Experimentally, CuAlTe2 (I-42d) has a thermal conductivity of 5.6 W/(m K) (300 K, less the electrons' part). CuAlTe2 (space group I-42d) (temperature: 300) was studied in Boltzmann equation in r2SCAN, where its mean lattice thermal conductivity in r2SCAN at 300 K equals 9.8 W/(m K), its lattice thermal conductivity in its worst direction at 300 K by the Boltzmann equation in r2SCAN equals 9.71 W/(m K), its ratio of the best direction's lattice thermal conductivity to the worst's at 300 K by the Boltzmann equation in r2SCAN equals 1.01, its mean width of the phonons, as a share of their frequency, at 300 K by the Boltzmann equation in r2SCAN equals 1.04 % and its share of the lattice thermal conductivity that is tunnelling between modes at 300 K by the Boltzmann equation in r2SCAN equals 1.14 %.

Within Boltzmann equation in r2SCAN, Zn2SiAs2Se (space group I-4m2) (temperature: 300) is found to have a mean lattice thermal conductivity in r2SCAN at 300 K of 17.0 W/(m K), a lattice thermal conductivity in its worst direction at 300 K by the Boltzmann equation in r2SCAN of 11.84 W/(m K), a ratio of the best direction's lattice thermal conductivity to the worst's at 300 K by the Boltzmann equation in r2SCAN of 1.66, a mean width of the phonons, as a share of their frequency, at 300 K by the Boltzmann equation in r2SCAN of 0.75 % and a share of the lattice thermal conductivity that is tunnelling between modes at 300 K by the Boltzmann equation in r2SCAN of 0.55 %.